Simulation summary

With r2SCAN meta-GGA, we obtain for Nb4RhBa3O15 [P4/mbm] a volume of 13.7 Å3/atom.
With r2SCAN meta-GGA, we obtain for InAg8 [I4/mmm] a volume of 17.8 Å3/atom.
Calculations on CdB2O4 [I4/m] with DFT (PBEsol) yield a volume of 10.3 Å3/atom.
With SevenNet-l3i5 (machine-learned potential), we obtain for Bi2LuYO8 [C2] (m/n superlattice, m = 1, n = 1) a volume of 13.4 Å3/atom.
Calculations on La4Se3O4 [Amm2] with AM05 yield a volume of 20.5 Å3/atom. When La4Se3O4 (Amm2) is measured, the volume is 21.02 Å³/atom (298 K, diffraction).
With r2SCAN meta-GGA, we obtain for InHg2Au2Pd9Sb2 [Amm2] a volume of 17.8 Å3/atom.
With r2SCAN+U, we obtain for CuY2Ge2O8 [Cm] a volume of 11.9 Å3/atom.
With r2SCAN meta-GGA, we obtain for BiY5P4 [R-3m] a volume of 24.4 Å3/atom.
Calculations on Ga2LiNaSe4 [I-4] with r2SCAN+rVV10 yield a volume of 24.7 Å3/atom.
With DFT-LDA, we obtain for Sb4Se3 [Pnma] a volume of 28.3 Å3/atom.
Calculations on IrGd2O5 [C2/m] with r2SCAN+rVV10 yield a volume of 13.8 Å3/atom.
With DFT-LDA, we obtain for GaAlAsBi [P3m1] a volume of 26.2 Å3/atom.
With PET-OMat-S (machine-learned potential), we obtain for Al5N4As [Imm2] a volume of 12.4 Å3/atom.
Calculations on InSr2Ba [Immm] with r2SCAN meta-GGA yield a volume of 47.0 Å3/atom.
Calculations on Mn2Ta [I4/mmm] with r2SCAN meta-GGA yield a volume of 13.1 Å3/atom. Experiment gives Mn2Ta (P63/mmc) a volume of 13.26 Å³/atom (diffraction).
Calculations on VLiRb2F6 [Fm-3m] with r2SCAN+U yield a volume of 13.8 Å3/atom.
Calculations on Mn3CdO4 [R-3m] with LDA+U yield a volume of 10.7 Å3/atom.
Calculations on Tl2HgNpBr8 [P2/m] with r2SCAN+rVV10 yield a volume of 36.6 Å3/atom.
With r2SCAN+U, we obtain for Mn2ZnO4 [I4_1/amd] a volume of 10.8 Å3/atom. When it is measured, the volume is 10.80 Å³/atom (diffraction).
Calculations on WPd3Cu2 [P4/mmm] with r2SCAN meta-GGA yield a volume of 13.8 Å3/atom.
Calculations on BaSrHf2O6 [R3] with optB88-vdW yield a volume of 15.6 Å3/atom.
Calculations on HfO(CO3) [P21/c] (no spin) with r2SCAN+rVV10 yield a volume of 11.7 Å3/atom.
Calculations on CsNaY2Se4 [P-6m2] with PET-OMAD-S (machine-learned potential) yield a volume of 28.1 Å3/atom.
Calculations on Ta2Sc3Y3O14 [C2] with r2SCAN meta-GGA yield a volume of 12.5 Å3/atom.
With r2SCAN meta-GGA, we obtain for Mo7Sc2C9 [P-6m2] a volume of 10.6 Å3/atom.
Calculations on LiCsTeCl6 [P312] with r2SCAN meta-GGA yield a volume of 33.1 Å3/atom.
With r2SCAN meta-GGA, we obtain for La4SbSe2S [Fmmm] a volume of 29.5 Å3/atom.
With DFT (PBEsol), we obtain for ZnRuAs [P4/nmm] a volume of 15.6 Å3/atom.
With r2SCAN meta-GGA, we obtain for TaBeN2 [P6_3mc] a volume of 9.5 Å3/atom.
Calculations on PaSrF6 [Fm-3m] with r2SCAN meta-GGA yield a volume of 24.6 Å3/atom.
Calculations on Sr6RhAg [P-31c] with r2SCAN meta-GGA yield a volume of 44.3 Å3/atom.
Calculations on γ′-AlNi3 with BEEF-vdW yield a volume of 11.5 Å3/atom.